Computed values

- BeHBr (P2_1/c): r2SCAN+rVV10 formation energy -0.6 eV per atom
- Mn2Sb2O5 (C2): r2SCAN+U formation energy -1.6 eV per atom
- Pb4Cu3RuO12 (R3): r2SCAN formation energy -0.9 eV per atom
- ZrVGe (I4/mmm): r2SCAN+rVV10 formation energy -0.8 eV per atom
- lithium calcium silicate (I-42m): MACE-MPA-0 (machine-learned potential) formation energy -2.8 eV per atom
- Ga2Cr3O8 (R-3m): r2SCAN+U formation energy -2.2 eV per atom
- FeSeS (P2_12_12), 2 + 2 superlattice: PBEsol formation energy -0.5 eV per atom
- CSi5 (I-4m2): SCAN formation energy 0.2 eV per atom
- CsCl-type RuGa: PBE formation energy -0.3 eV per atom [experimental value: formation enthalpy = -70.8 kJ/mol (powder, high-temperature direct synthesis calorimetry)]
- lutetium oxyhydride (P4_2/mmc): r2SCAN+rVV10 formation energy -2.5 eV per atom
- SrYbIn2Sn2 (P-6m2): PBE formation energy -0.4 eV per atom
- α-NbPd3: WC formation energy -0.5 eV per atom
- Cs2SeS (Imm2): r2SCAN+rVV10 formation energy -1.1 eV per atom
- Na2TlIrF6 (R3): r2SCAN formation energy -2.2 eV per atom
- Sr3Cu4P4F2 (I4/mmm): r2SCAN formation energy -1.5 eV per atom
- InGeTe (P-3m1), no spin: r2SCAN+rVV10 formation energy -0.3 eV per atom
- TaGa3 (I4/mmm): r2SCAN formation energy -0.2 eV per atom
- TiMoH4 (R-3m): r2SCAN formation energy -0.2 eV per atom
- CaPbCl4 (P4/mmm): r2SCAN+rVV10 formation energy -2.1 eV per atom
- La3Th (P4/mmm): r2SCAN formation energy 0.0 eV per atom
- Ru4Ti3Al (Im-3m): r2SCAN formation energy -0.9 eV per atom
- Cs2SiCl6 (Fm-3m): r2SCAN formation energy -1.8 eV per atom
- NaTa(BO3)2 (R-3): r2SCAN formation energy -2.7 eV per atom
- Tl2CdSe2 (Ibam): r2SCAN+rVV10 formation energy -0.5 eV per atom